magnesium antimonide (P-3m1, #164), at 2 GPa by PBEsol → lattice constant a 4.498 Å, c lattice constant 7.075 Å, ρ 4.239 g/cm³, average nearest-neighbour interatomic distance 2.843 Å, minimum distance from Mg to its nearest neighbors 2.796 Å, d_max from Mg to its first coordination shell 3.199 Å [lab value: Mg3Sb2 (La2O3 type (D5_2), P-3m1) at ambient pressure: a = 4.57, c = 7.23 Å; Mg3Sb2 (P-3m1) at ambient pressure: density 4.088 g/cm³ (298 K)]
NiAs-type palladium antimonide, +3% biaxial strain in the (0001) plane by PBEsol → lattice constant a 4.210 Å, c lattice constant 5.417 Å, ρ 9.114 g/cm³, average nearest-neighbour interatomic distance 2.745 Å, minimum distance from Sb to its nearest neighbors 2.782 Å, d_max from Sb to its first coordination shell 2.782 Å [lab value: unstrained PdSb (NiAs type, P63/mmc): a = 4.078, c = 5.593 Å; unstrained PdSb (sudburyite, P63/mmc): density 9.37 g/cm³ (directly measured)]
ordered Ta0.5Nb0.5Ru (P4/mmm, #123) by PBEsol → lattice constant a 3.032 Å, c lattice constant 6.773 Å, ρ 12.69 g/cm³, average nearest-neighbour interatomic distance 2.696 Å
CsCl-type rhodium aluminide by PBEsol → lattice constant a 2.972 Å, ρ 8.216 g/cm³, average nearest-neighbour interatomic distance 2.574 Å, minimum distance from Rh to its nearest neighbors 2.574 Å, d_max from Rh to its first coordination shell 2.574 Å [lab value: a = 2.986 Å (CsCl type), density 8.1 g/cm³ (X-ray)]
ScGaN2 (P3m1), at 5 GPa by PBEsol → lattice constant a 3.333 Å, c lattice constant 5.155 Å, ρ 4.776 g/cm³, average nearest-neighbour interatomic distance 1.966 Å, minimum distance from Ga to its nearest neighbors 1.928 Å, d_max from Ga to its first coordination shell 1.992 Å
rock-salt calcium oxide by PBEsol → lattice constant a 4.768 Å, ρ 3.435 g/cm³, average nearest-neighbour interatomic distance 2.384 Å, average distance between Ca and its 6 nearest neighbours 2.384 Å [lab value: a = 4.81 Å (face-centred cubic), density 3.35 g/cm³ (halite, calculated from molar volume)]
O3-RhNaO2 (R-3m, #166) by PBEsol → lattice constant a 3.126 Å, c lattice constant 15.28 Å, ρ 6.083 g/cm³, average nearest-neighbour interatomic distance 2.142 Å, minimum distance from Rh to its nearest neighbors 2.063 Å, d_max from Rh to its first coordination shell 2.063 Å [lab value: a = 3.097, c = 15.527 Å (diffraction)]
IrRu (P-3m1, #164) by PBEsol → lattice constant a 2.710 Å, c lattice constant 8.617 Å, ρ 17.77 g/cm³, average nearest-neighbour interatomic distance 2.628 Å
Sn5Ge7 (C2, #5) by r2SCAN → lattice constant a 8.897 Å, unit cell dimension b 8.965 Å, c lattice constant 7.540 Å
zinc-blende cadmium telluride (F-43m, #216), -3% uniaxial strain along [111] by PBEsol → lattice constant a 6.469 Å, ρ 5.896 g/cm³, average nearest-neighbour interatomic distance 2.790 Å, minimum distance from Te to its nearest neighbors 2.790 Å, d_max from Te to its first coordination shell 2.806 Å, average transverse strain 0.907 % [lab value: unstrained CdTe (F-43m): a = 6.481 Å, density 5.849 g/cm³]
tetragonal rutile tin dioxide by PBEsol → lattice constant a 4.775 Å, c lattice constant 3.221 Å, ρ 6.815 g/cm³, average nearest-neighbour interatomic distance 2.069 Å, minimum distance from O to its nearest neighbors 2.069 Å, d_max from O to its first coordination shell 2.074 Å [lab value: a = 4.72, c = 3.16 Å (rutile type), density 6.994 g/cm³ (rutile)]
GaBNP (P3m1, #156), +1.2% biaxial strain in the (0001) plane by PBEsol → lattice constant a 3.218 Å, c lattice constant 5.338 Å, ρ 4.355 g/cm³, average nearest-neighbour interatomic distance 1.783 Å, minimum distance from B to its nearest neighbors 1.577 Å, d_max from B to its first coordination shell 1.577 Å
B2NP (Amm2, #38) by PBE+D3(BJ) → lattice constant a 2.871 Å, unit cell dimension b 3.261 Å, c lattice constant 8.942 Å, ρ 2.642 g/cm³, average nearest-neighbour interatomic distance 1.560 Å, minimum distance from P to its nearest neighbors 1.844 Å
rhombohedral lanthanum aluminate (R-3c, #167) by PBEsol → lattice constant a 5.353 Å, c lattice constant 13.04 Å, ρ 6.583 g/cm³, average nearest-neighbour interatomic distance 2.016 Å, minimum distance from La to its nearest neighbors 2.482 Å, d_max from La to its first coordination shell 2.871 Å [lab value: a = 3.792 Å (pseudocubic perovskite, single crystal, pseudocubic cell), density 6.51 g/cm³ (rhombohedral perovskite)]
Mg2Pb (Fm-3m) by PBEsol → lattice constant a 6.827 Å, ρ 5.339 g/cm³, average nearest-neighbour interatomic distance 2.956 Å, average distance between Pb and its 8 nearest neighbours 2.956 Å [lab value: a = 6.836 Å (antifluorite, 298 K), density 5.1 g/cm³ (antifluorite)]
zinc-blende gallium nitride by PBEsol → lattice constant a 4.496 Å, ρ 6.119 g/cm³, average nearest-neighbour interatomic distance 1.947 Å, average distance between N and its 4 nearest neighbours 1.947 Å [lab value: a = 4.52 Å (3C, 298 K), density 6.095 g/cm³ (zincblende)]
Ti3CN2 (I4/mmm, #139) by r2SCAN → lattice constant a 3.014 Å, c lattice constant 12.85 Å
double perovskite barium magnesium tungstate by r2SCAN → lattice constant a 8.114 Å, ρ 7.196 g/cm³, average nearest-neighbour interatomic distance 2.142 Å [lab value: a = 8.098 Å]
ordered W0.5Mo0.5STe (P3m1, #156), P dopant on a S site (next to 3 W), 25% P by PBE+D3(BJ) → lattice constant a 3.315 Å, c lattice constant 12.66 Å, avg. dopant–NN distance (3 neighbors) 2.409 Å, per-atom volume change ΔV/V0 -0.681 %
t-zirconia, at 2.5 GPa by PBEsol → lattice constant a 3.573 Å, c lattice constant 5.146 Å, ρ 6.230 g/cm³, average nearest-neighbour interatomic distance 2.073 Å, minimum distance from O to its nearest neighbors 2.073 Å, d_max from O to its first coordination shell 2.073 Å [lab value: ZrO2 (tetragonal, P42/nmc) at ambient pressure: a = 5.11 Å (face-centred fluorite-type cell), density 6.09 g/cm³ (ceramic, Y2O3-stabilised)]
ordered Sn0.2Si0.8C (P3m1, #156), N dopant on a C site (site 3 of 5), 1 in 20 by PBEsol → lattice constant a 3.172 Å, c lattice constant 13.01 Å, avg. dopant–NN distance (4 neighbors) 1.957 Å, per-atom volume change ΔV/V0 -0.440 %
Li2ZrN2 (P-3m1) by PBEsol → lattice constant a 3.259 Å, c lattice constant 5.418 Å, ρ 4.435 g/cm³, average nearest-neighbour interatomic distance 2.104 Å, minimum distance from N to its nearest neighbors 2.072 Å, d_max from N to its first coordination shell 2.235 Å [lab value: a = 3.285, c = 5.461 Å (powder diffraction)]
fcc aluminum by PBEsol → lattice constant a 4.014 Å, ρ 2.772 g/cm³, average nearest-neighbour interatomic distance 2.838 Å, average distance between Al and its 12 nearest neighbours 2.838 Å [lab value: a = 4.04 Å (fcc, 298 K), density 2.699 g/cm³ (298 K, hard drawn)]
ordered Cd0.5Zn0.5S (P-4m2, #115) by r2SCAN → lattice constant a 3.956 Å, c lattice constant 5.710 Å, ρ 4.494 g/cm³, average nearest-neighbour interatomic distance 2.398 Å